Simulation summary

La3As2S (Immm) by DFT-r2SCAN -> E_form -2.06 eV atom⁻¹
YNi4B (P6/mmm) by DFT-r2SCAN -> ωp 3.57 eV, Fermi-surface rms average of vF 4.05 ×10⁵ m/s, figure of merit ρ0λ 16.4 ×10⁻¹⁶ Ω m², minimum plasma frequency 2.73 eV, maximum plasma frequency 4.83 eV, product of bulk resistivity and mean free path (ρ0λ) along the optimal axis 9.38 ×10⁻¹⁶ Ω m²
ZnIn12Bi3 (P4/mmm) by DFT-r2SCAN -> Zn 3d PDOS per atom integrated over occupied states 10, Zn 3d-band center vs. EF (occupied states) -7.34 eV, In 5s PDOS per atom integrated over occupied states 1.4, In 5s-band center vs. EF (occupied states) -4.44 eV, In 5p PDOS per atom integrated over occupied states 1.7, In 5p-band center vs. EF (occupied states) -3.63 eV
LuAsTe (P4/nmm) by DFT-r2SCAN -> density of states within about 0.2 eV of the Fermi energy 0.331 states/eV per atom
Ba2YCu4O8 (Cmmm) by r²SCAN+D3 -> volume 13.3 Å3/atom; vs measured: volume 13.42 Å³/atom (11 K, diffraction)
BaAu2GeSe3S (P1) by r²SCAN+rVV10 -> shear elastic modulus 10.8 GPa, elastic modulus 29.3 GPa, Poisson's ratio σ 0.36, theoretical density 6.76 g/cm³, bulk modulus 32.6 GPa, elastic anisotropy (universal index) 2.0
KH2C10O8S4 (P-1) by DFT-r2SCAN -> bulk modulus K 15 GPa
Ba3In4Sn4 (Immm) by DFT-r2SCAN -> CIE 1976 lightness 79, CIELAB a* 3, CIELAB b* -4, CIE 1976 a,b chroma 5
Pnma SnSe(100) on F-43m CuI(110) by r²SCAN+rVV10 -> work of interfacial separation 0.268 J/m2, minimum interfacial distance 2.41 Å, interface dipole potential step ΔV -0.683 eV
Na/InAlAs2 (110) contact by r²SCAN with HSE06 band edges (remark: this method failed a lab check: a barrier's change between two contacts on one III–V crystal; this method failed a lab check: a barrier's change between two nitrides or other such compounds on Si or Ge) -> φBp 1.16 eV
GaN channel with an AlNdO3 dielectric by dielectric-dependent PBE0 (remark: a learned potential made the glass; 4f levels left out) -> calculated band gap of the dielectric 6.086 eV
CaCo3Si2 (P6/mmm) by DFT-r2SCAN -> Co 3d PDOS per atom integrated over occupied states 8.0, Co 3d-band center vs. EF (occupied states) -1.78 eV, Si 3p PDOS per atom integrated over occupied states 3.1, Si 3p-band center vs. EF (occupied states) -3.95 eV
Ca8PtZn2 (Cm) by DFT-r2SCAN -> volume 32.9 Å3/atom
SrRhSn5 (P4/mmm) by DFT-r2SCAN -> CIE 1976 lightness 83, CIELAB a* -1, CIELAB b* 0.00, CIE 1976 a,b chroma 1
LaHTe2 (P2_1/m) by r²SCAN+D3(BJ) (remark: doubtful) -> harmonic average of the effective mass of holes over crystal directions 0.720 mₑ
CsBiSSe (R3m), -1.6% (0001) biaxial strain by DD-r²SCANH -> calculated minimum direct band gap 2.581 eV
Ca2Ni4GeSi3 (P-4m2) by DFT-r2SCAN -> width of the hyperbolic frequency range 0.00 eV, average interband dielectric loss factor ε″ over the 800–2500 nm band 40
CuSb (P6_3/mmc), 121Sb Mössbauer spectrum by DFT-r2SCAN -> Sb isomer shift relative to InSb -1.76 mm/s, e²qQ for Sb -3.36 mm/s, principal EFG component Vzz at the Sb site 7.66 ×10²¹ V/m², asymmetry parameter η of the Sb EFG tensor 0.00
amorphous Si77Zr12Ti11 oxide by r²SCAN+rVV10 (remark: a learned potential made the glass) -> density (d) 2.645 g/cm³, Young's modulus E 69.652 GPa, mean coordination of the cations 4.219, mean bond length 1.708 Å, formation energy E_f -3.056 eV atom⁻¹
bismuth oxytelluride (Bi2O2Te) (I4/mmm), -1.6% (110) biaxial strain by PBEsol+D3 -> density of states within about 0.2 eV of the Fermi energy 0.059 states/eV per atom
delafossite CuScO2 (R-3m) by r²SCANh -> calculated bandgap 3.28 eV; vs measured: optical gap 3.88 eV (3-layer polytype, powder, UV-vis absorption spectra)
TaPtAl (F-43m) by DFT-r2SCAN -> ε∞ 19.6, phonon contribution to the static permittivity 6.24, refractive index n 4.43, birefringence δ 0.000, sub-bandgap reflectance 0.399, clamped-ion polarisability 11.3 Å³ per formula unit
Ti3GaC (Pmmm) by DFT-r2SCAN -> ωp 2.91 eV, Fermi-surface rms average of vF 2.90 ×10⁵ m/s, figure of merit ρ0λ 18.8 ×10⁻¹⁶ Ω m², minimum plasma frequency 2.21 eV, maximum plasma frequency 3.90 eV, product of bulk resistivity and mean free path (ρ0λ) along the optimal axis 10.0 ×10⁻¹⁶ Ω m²
C16H10HgN4O2 (P-1) by r²SCAN+rVV10 -> distance between the nearest carbon and hydrogen atoms 1.08 Å, distance between the nearest carbon and oxygen atoms 1.25 Å, distance between the nearest carbon and nitrogen atoms 1.29 Å, distance between the nearest mercury and nitrogen atoms 2.05 Å